Calculated properties

Compound; Symmetry; Case; Method; Remark; Result; lab value
MgAlON; Pca21; at 600 K; r2SCAN; -; "lattice thermal conductivity (a) 32 W/(m K); lattice thermal conductivity (b) 25 W/(m K); lattice thermal conductivity (c) 34 W/(m K)"; -
Zn2InSbO6; No. 146; T = 300 K; r2SCAN; -; "lattice thermal conductivity (a) 5.3 W/(m K); lattice thermal conductivity (b) 5.3 W/(m K); lattice thermal conductivity (c) 5.2 W/(m K)"; -
Ca2LaRuO6; No. 2; T = 600 K; r2SCAN; -; "lattice thermal conductivity (a) 1.6 W/(m K); lattice thermal conductivity (b) 1.5 W/(m K); lattice thermal conductivity (c) 1.7 W/(m K)"; -
MgIn2GeN4; No. 121; T = 600 K; r2SCAN; -; "lattice thermal conductivity (a) 27 W/(m K); lattice thermal conductivity (b) 27 W/(m K); lattice thermal conductivity (c) 25 W/(m K)"; -
SnBSe3; No. 1; T = 300 K; r²SCAN+rVV10; -; "lattice thermal conductivity (a) 1.6 W/(m K); lattice thermal conductivity (b) 0.91 W/(m K); lattice thermal conductivity (c) 1.0 W/(m K)"; -
CsBiZnTe3; No. 63; T = 300 K; r²SCAN+rVV10; -; "lattice thermal conductivity 0.91 W/(m K); isotopically pure lattice thermal conductivity 0.91 W/(m K); lattice thermal conductivity in 100 nm grains 0.76 W/(m K); lattice thermal diffusivity 0.81 mm²/s; isochoric heat capacity 1.12 MJ/(m³ K); heat capacity weighted anharmonic linewidth percent of frequency 3.6"; -
Rb2AgVSe4; No. 70; T = 300 K; r²SCAN+rVV10; -; "lattice thermal conductivity 0.43 W/(m K); isotopically pure lattice thermal conductivity 0.43 W/(m K); lattice thermal conductivity in 100 nm grains 0.38 W/(m K); lattice thermal diffusivity 0.33 mm²/s; isochoric heat capacity 1.31 MJ/(m³ K); heat capacity weighted anharmonic linewidth percent of frequency 6.3"; -
β-SbO2; C2/c; at 600 K; r2SCAN; -; "lattice thermal conductivity 4.8 W/(m K); isotopically pure lattice thermal conductivity 4.8 W/(m K); lattice thermal conductivity in 100 nm grains 3.5 W/(m K); lattice thermal diffusivity 1.6 mm²/s; isochoric heat capacity 2.97 MJ/(m³ K); heat capacity weighted anharmonic linewidth percent of frequency 3.2"; -
AgGaSnSe4; I-4; at 600 K; r²SCAN+rVV10; -; "lattice thermal conductivity 0.93 W/(m K); isotopically pure lattice thermal conductivity 0.93 W/(m K); lattice thermal conductivity in 100 nm grains 0.69 W/(m K); lattice thermal diffusivity 0.61 mm²/s; isochoric heat capacity 1.53 MJ/(m³ K); heat capacity weighted anharmonic linewidth percent of frequency 5.1"; -
Hf2Pt2InBi; No. 122; T = 600 K; r2SCAN; -; "lattice thermal conductivity 4.2 W/(m K); isotopically pure lattice thermal conductivity 4.2 W/(m K); lattice thermal conductivity in 100 nm grains 2.8 W/(m K); lattice thermal diffusivity 2.3 mm²/s; isochoric heat capacity 1.87 MJ/(m³ K); heat capacity weighted anharmonic linewidth percent of frequency 1.1"; -
BaMnGaF7; No. 15; T = 300 K; r²SCAN+U; -; "lattice thermal conductivity 0.93 W/(m K); isotopically pure lattice thermal conductivity 0.93 W/(m K); lattice thermal conductivity in 100 nm grains 0.88 W/(m K); lattice thermal diffusivity 0.35 mm²/s; isochoric heat capacity 2.68 MJ/(m³ K); heat capacity weighted anharmonic linewidth percent of frequency 7.5"; -
TaNiS5; No. 63; T = 300 K; r²SCAN+rVV10; "metallic, and in good metals electrons carry most of the heat; the lattice part leaves out scattering by electrons, so may be too high"; "lattice thermal conductivity (a) 24 W/(m K); lattice thermal conductivity (b) 2.6 W/(m K); lattice thermal conductivity (c) 11 W/(m K)"; -
chalcopyrite CdSnP2; I-42d; at 600 K; r²SCAN+rVV10; -; "lattice thermal conductivity (a) 7.0 W/(m K); lattice thermal conductivity (b) 7.0 W/(m K); lattice thermal conductivity (c) 7.1 W/(m K)"; -
In2CrTeO8; No. 65; T = 600 K; r2SCAN; -; "lattice thermal conductivity (a) 9.7 W/(m K); lattice thermal conductivity (b) 5.6 W/(m K); lattice thermal conductivity (c) 9.8 W/(m K)"; -
LiCaGaN2; P21/c; at 600 K; r2SCAN; -; "lattice thermal conductivity 3.9 W/(m K); isotopically pure lattice thermal conductivity 3.9 W/(m K); lattice thermal conductivity in 100 nm grains 3.0 W/(m K); lattice thermal diffusivity 1.2 mm²/s; isochoric heat capacity 3.29 MJ/(m³ K); heat capacity weighted anharmonic linewidth percent of frequency 4.0"; -
Sr2Mn2SnO8; No. 12; T = 600 K; r²SCAN+U; -; "lattice thermal conductivity 5.3 W/(m K); isotopically pure lattice thermal conductivity 5.3 W/(m K); lattice thermal conductivity in 100 nm grains 3.9 W/(m K); lattice thermal diffusivity 1.9 mm²/s; isochoric heat capacity 2.87 MJ/(m³ K); heat capacity weighted anharmonic linewidth percent of frequency 2.6"; -
La(CN2)F; Cmcm; at 300 K; r2SCAN; -; "lattice thermal conductivity (a) 3.0 W/(m K); lattice thermal conductivity (b) 2.7 W/(m K); lattice thermal conductivity (c) 3.2 W/(m K)"; -
Rb2PdTe2; Immm; at 300 K; r²SCAN+rVV10; -; "lattice thermal conductivity (a) 2.9 W/(m K); lattice thermal conductivity (b) 1.2 W/(m K); lattice thermal conductivity (c) 1.1 W/(m K)"; -
K4HgP2; No. 166; T = 300 K; r²SCAN+rVV10; -; "lattice thermal conductivity 1.5 W/(m K); isotopically pure lattice thermal conductivity 1.5 W/(m K); lattice thermal conductivity in 100 nm grains 1.0 W/(m K); lattice thermal diffusivity 1.3 mm²/s; isochoric heat capacity 1.14 MJ/(m³ K); heat capacity weighted anharmonic linewidth percent of frequency 3.8"; -
Mn3Nb6O11; No. 164; T = 300 K; r²SCAN+U; -; "lattice thermal conductivity (a) 13 W/(m K); lattice thermal conductivity (b) 13 W/(m K); lattice thermal conductivity (c) 11 W/(m K)"; -
Ca3Hf2ZrN6; No. 12; T = 300 K; r2SCAN; -; "lattice thermal conductivity 9.5 W/(m K); isotopically pure lattice thermal conductivity 9.6 W/(m K); lattice thermal conductivity in 100 nm grains 6.0 W/(m K); lattice thermal diffusivity 3.8 mm²/s; isochoric heat capacity 2.51 MJ/(m³ K); heat capacity weighted anharmonic linewidth percent of frequency 2.2"; -
Hf2ZrS6; No. 12; T = 300 K; r²SCAN+rVV10; -; "lattice thermal conductivity 9.0 W/(m K); isotopically pure lattice thermal conductivity 9.0 W/(m K); lattice thermal conductivity in 100 nm grains 4.2 W/(m K); lattice thermal diffusivity 5.5 mm²/s; isochoric heat capacity 1.62 MJ/(m³ K); heat capacity weighted anharmonic linewidth percent of frequency 3.6"; -
vanadium dioxide(M1); -; T = 300 K; r²SCAN+U; -; "lattice thermal conductivity (a) 5.8 W/(m K); lattice thermal conductivity (b) 4.7 W/(m K); lattice thermal conductivity (c) 5.3 W/(m K)"; thermal conductivity 3.5 W/(m K) (polycrystal, 99% dense, 295 K, laser flash)
MgAs4; No. 92; T = 300 K; r2SCAN; -; "lattice thermal conductivity (a) 3.2 W/(m K); lattice thermal conductivity (b) 3.2 W/(m K); lattice thermal conductivity (c) 2.4 W/(m K)"; -
Mg2V3O8; C2/m; at 600 K; r²SCAN+U; -; "lattice thermal conductivity (a) 3.0 W/(m K); lattice thermal conductivity (b) 3.5 W/(m K); lattice thermal conductivity (c) 4.6 W/(m K)"; -
TlCuHfS3; No. 63; T = 300 K; r2SCAN; -; "lattice thermal conductivity 1.5 W/(m K); isotopically pure lattice thermal conductivity 1.6 W/(m K); lattice thermal conductivity in 100 nm grains 1.4 W/(m K); lattice thermal diffusivity 0.86 mm²/s; isochoric heat capacity 1.80 MJ/(m³ K); heat capacity weighted anharmonic linewidth percent of frequency 5.1"; -
FeTh2Se5; No. 15; T = 600 K; r2SCAN; -; "lattice thermal conductivity (a) 0.74 W/(m K); lattice thermal conductivity (b) 0.62 W/(m K); lattice thermal conductivity (c) 0.85 W/(m K)"; -
YAl2N3; No. 36; T = 600 K; r2SCAN; -; "lattice thermal conductivity 8.6 W/(m K); isotopically pure lattice thermal conductivity 8.6 W/(m K); lattice thermal conductivity in 100 nm grains 5.5 W/(m K); lattice thermal diffusivity 2.9 mm²/s; isochoric heat capacity 2.98 MJ/(m³ K); heat capacity weighted anharmonic linewidth percent of frequency 1.7"; -
Bi2FeAlO6; R3; at 300 K; r²SCAN+U; -; "lattice thermal conductivity (a) 3.4 W/(m K); lattice thermal conductivity (b) 3.4 W/(m K); lattice thermal conductivity (c) 3.4 W/(m K)"; -
Yb(SeO3)Cl; Pnma; at 300 K; r2SCAN; -; "lattice thermal conductivity (a) 0.95 W/(m K); lattice thermal conductivity (b) 2.6 W/(m K); lattice thermal conductivity (c) 1.7 W/(m K)"; -
BiInS3; No. 11; T = 300 K; r²SCAN+rVV10; -; "lattice thermal conductivity 1.8 W/(m K); isotopically pure lattice thermal conductivity 1.8 W/(m K); lattice thermal conductivity in 100 nm grains 1.3 W/(m K); lattice thermal diffusivity 1.1 mm²/s; isochoric heat capacity 1.56 MJ/(m³ K); heat capacity weighted anharmonic linewidth percent of frequency 4.0"; -
Na6Mg2(CO3)4(SO4); Fd-3; at 300 K; r2SCAN; -; "lattice thermal conductivity 1.5 W/(m K); isotopically pure lattice thermal conductivity 1.5 W/(m K); lattice thermal conductivity in 100 nm grains 1.3 W/(m K); lattice thermal diffusivity 0.61 mm²/s; isochoric heat capacity 2.41 MJ/(m³ K)"; -